DFT results

Compound & Symmetry & System & Method & Remark & Result & measured \\
\hline
Ca$_{8}$PdAu$_{2}$ & C2/m, monoclinic & - & r2SCAN & - & energy above the convex hull 72 meV atom⁻¹; cohesive energy 2.96 eV atom⁻¹; N(E$_{F}$) 0.86 per eV per atom; unrenormalized Sommerfeld coefficient γ$_{0}$ 22.2 mJ/(mol K²); volumetric mass density 4.10 g/cc; formation enthalpy with spin-orbit coupling -0.458 eV atom⁻¹ & - \\
non-crystalline Te$_{0.62}$Sb$_{0.33}$Ge$_{0.05}$ & - & - & r²SCAN+rVV10 & a learned potential made the glass & vibrational contribution to the entropy at 300 K 6.05 k_B per atom; zero-point energy 17.1 meV atom⁻¹ & - \\
CoSi$_{2}$ & Pnnm, orthorhombic & - & PBEsol+DMFT & - & electronic specific heat coefficient 3.480 mJ/(mol K²) & CoSi2 (Fm-3m): Sommerfeld coefficient = 3.69 mJ/(mol K²) (low-temperature specific heat) \\
RbNbO$_{3}$ & Cc, monoclinic & - & r²SCAN, harmonic, at constant volume & - & C$_{v}$ (r2SCAN, harmonic, T = 298 K) 100.0 J/(mol K) & - \\
Ba$_{2}$InTaO$_{6}$ & Fm$\bar{3}$m, cubic & - & r²SCAN, harmonic & - & ratio of the frequencies just above and just below the lowest phonon gap in r2SCAN (1 for a gapless spectrum) 1.16; DFT-r2SCAN zero point energy 53.8 meV atom⁻¹; vib. entropy (298 K, r2SCAN) 251 J/(mol K); r2SCAN octahedral tilt mode frequency (negative if imaginary) 68 cm^-1 & - \\
ZrFe2B4 & Immm & on the lattice of TaFe2B4 & PBEsol+DMFT & - & electronic specific heat coefficient 28.805 mJ/(mol K²) & - \\
K6Hg2O & Fm-3m & - & r2SCAN & - & energy above the convex hull 38 meV atom⁻¹; cohesive energy 1.45 eV atom⁻¹; N(E$_{F}$) 0.59 per eV per atom; unrenormalized Sommerfeld coefficient γ$_{0}$ 12.51 mJ/(mol K²); volumetric mass density 3.07 g/cc; formation enthalpy with spin-orbit coupling -0.491 eV atom⁻¹ & - \\
LiBiF4 & I41/a & - & r2SCAN & - & vib. entropy (50 K) 15.6 J/(mol K); vib. entropy (100 K) 48.6 J/(mol K); vib. entropy (200 K) 112.2 J/(mol K); vib. entropy (298 K) 161.4 J/(mol K); vib. entropy (600 K) 258.6 J/(mol K); vib. entropy (1000 K) 333.0 J/(mol K) & - \\
SrMo$_{6}$Te$_{8}$ & R$\bar{3}$, rhombohedral & - & r²SCAN+rVV10 & - & energy above the convex hull 26 meV atom⁻¹; cohesive energy 4.36 eV atom⁻¹; N(E$_{F}$) 0.44 per eV per atom; unrenormalized Sommerfeld coefficient γ$_{0}$ 15.6 mJ/(mol K²); volumetric mass density 7.30 g/cc; formation enthalpy with spin-orbit coupling -0.484 eV atom⁻¹ & - \\
HfTiVS$_{6}$ & P3m1, trigonal & on the lattice of HfTiVSe6 & PBEsol+DMFT & - & electronic specific heat coefficient 53.424 mJ/(mol K²) & - \\
KGdP$_{2}$O$_{7}$·2H$_{2}$O & P2$_{1}$/c, monoclinic & - & r2SCAN & - & vib. entropy (50 K) 31 J/(mol K); vib. entropy (100 K) 94 J/(mol K); vib. entropy (200 K) 206 J/(mol K); vib. entropy (298 K) 298 J/(mol K); vib. entropy (600 K) 507 J/(mol K); vib. entropy (1000 K) 687 J/(mol K) & - \\
CaRu$_{2}$Al$_{2}$B & P4/mmm, tetragonal & - & r2SCAN & - & energy above the convex hull 38 meV atom⁻¹; cohesive energy 5.22 eV atom⁻¹; N(E$_{F}$) 0.36 per eV per atom; unrenormalized Sommerfeld coefficient γ$_{0}$ 5.04 mJ/(mol K²); volumetric mass density 5.26 g/cc & - \\
La$_{3}$CuGe$_{2}$ & Pnma, orthorhombic & - & r2SCAN & - & energy above the convex hull 28 meV atom⁻¹; cohesive energy 4.67 eV atom⁻¹; N(E$_{F}$) 0.42 per eV per atom; unrenormalized Sommerfeld coefficient γ$_{0}$ 5.88 mJ/(mol K²); volumetric mass density 6.44 g/cc & - \\
corundum V2O3 & R-3c & +2% biaxial strain in the (11-20) plane & PBEsol+DMFT & - & electronic specific heat coefficient 51.60 mJ/(mol K²) & - \\
NbP & I4$_{1}$md, tetragonal & - & PBEsol+DMFT & - & electronic specific heat coefficient 0.302 mJ/(mol K²) & Sommerfeld coefficient = 0.15 mJ/(mol K²) (below 10 K, from the heat capacity, on a single crystal) \\
Ca$_{2}$Ru$_{2}$CAs$_{2}$ & C2/m, monoclinic & - & r2SCAN & - & energy above the convex hull 44 meV atom⁻¹; cohesive energy 5.02 eV atom⁻¹; N(E$_{F}$) 0.47 per eV per atom; unrenormalized Sommerfeld coefficient γ$_{0}$ 7.77 mJ/(mol K²); volumetric mass density 5.75 g/cc & - \\
Ti2MnFePt2Al2 & P-4m2 & - & r2SCAN & - & energy above the convex hull 24 meV atom⁻¹; cohesive energy 5.21 eV atom⁻¹; N(E$_{F}$) 0.18 per eV per atom; unrenormalized Sommerfeld coefficient γ$_{0}$ 3.28 mJ/(mol K²); volumetric mass density 9.85 g/cc; formation enthalpy with spin-orbit coupling -0.732 eV atom⁻¹ & - \\
Ni$_{5}$Si & C2/m, monoclinic & - & PBEsol+DMFT & - & electronic specific heat coefficient 28.182 mJ/(mol K²) & - \\
Ti$_{3}$InN & Cmmm, orthorhombic & - & r2SCAN & - & energy above the convex hull 37 meV atom⁻¹; cohesive energy 5.22 eV atom⁻¹; N(E$_{F}$) 0.66 per eV per atom; unrenormalized Sommerfeld coefficient γ$_{0}$ 7.80 mJ/(mol K²); volumetric mass density 5.93 g/cc & Ti3InN (cubic, Pm-3m): density = 6.15 g/cm³ (X-ray density) \\
orthorhombic perovskite PrInO$_{3}$ & - & - & r2SCAN & - & heat capacity C$_{v}$ at 50 K 20.0 J/(mol K); heat capacity C$_{v}$ at 100 K 48.5 J/(mol K); heat capacity C$_{v}$ at 200 K 85.5 J/(mol K); heat capacity C$_{v}$ at 298 K 103.0 J/(mol K); heat capacity C$_{v}$ at 600 K 118.5 J/(mol K); heat capacity C$_{v}$ at 1000 K 122.5 J/(mol K) & - \\
La$_{2}$YAl$_{3}$ & Cmmm, orthorhombic & - & r2SCAN & - & energy above the convex hull 73 meV atom⁻¹; cohesive energy 4.19 eV atom⁻¹; N(E$_{F}$) 0.33 per eV per atom; unrenormalized Sommerfeld coefficient γ$_{0}$ 4.68 mJ/(mol K²); volumetric mass density 4.72 g/cc & - \\
LaSiTe$_{3}$ & R$\bar{3}$, rhombohedral & - & r²SCAN+rVV10, harmonic & - & ratio of the frequencies just above and just below the lowest phonon gap in r2SCAN (1 for a gapless spectrum) 1.49; DFT-r2SCAN zero point energy 25.9 meV atom⁻¹; vib. entropy (298 K, r2SCAN) 215.5 J/(mol K) & - \\
Bi$_{2}$TeO$_{6}$ & P2$_{1}$/c, monoclinic & - & r2SCAN & - & heat capacity C$_{v}$ at 50 K 44.1 J/(mol K); heat capacity C$_{v}$ at 100 K 81.9 J/(mol K); heat capacity C$_{v}$ at 200 K 139.5 J/(mol K); heat capacity C$_{v}$ at 298 K 173.7 J/(mol K); heat capacity C$_{v}$ at 600 K 208.8 J/(mol K); heat capacity C$_{v}$ at 1000 K 218.7 J/(mol K) & - \\
Hf$_{2}$VC$_{3}$ & P$\bar{3}$m1, trigonal & (10$\bar{1}$0) slab, 10.9 Å film & PBEsol+DMFT & - & electronic specific heat coefficient 7.758 mJ/(mol K²) & - \\